First-principles data

1. TiMoN2 in Imm2: r²SCAN+rVV10 min. optical phonon freq. at Γ (imag. as negative) 248.2 cm^-1
2. Cs₂PoCl₆ in P6₃mc, hexagonal: r²SCAN+rVV10 theoretical band gap 3.60 eV
3. La₂U₃O₁₂ in P3̄m1, trigonal: DFT (r2SCAN) theoretical density 8.44 g/cm3, E_coh 6.85 eV per atom
4. Cu₂MgSnS₄ in Pm, monoclinic: DFT (r2SCAN) magnetization M 0.00 μB per atom
5. Be2H2PO3(H2PO2)2(OH) in P1: DFT (PBE) magnetization M 0.00 μB per atom
6. WMoS2Se2 in P3m1, neutral S vacancy (next to 3 Mo), 24-atom cell: PBE+D3(BJ) average outward relaxation of the first-neighbor shell around the defect -0.031 Å, maximum host-atom displacement Δr_max 0.043 Å
7. KFeO₂ in C2/c, monoclinic: r²SCAN+U site magnetic moment (max.) 3.67 Bohr magnetons, saturation magnetic polarisation Js 0.00 T, lowest energy among non-FM spin configurations, referenced to FM -109.2 meV per magnetic atom; vs experimental value: KFeO2 (Pbca): ordered moment 3.91 μB (for Fe, neutron powder diffraction)
8. NaBiAsBr in R3m, sheet, 3 layers: PBE+D3(BJ) cleavage energy 1.44 J m⁻²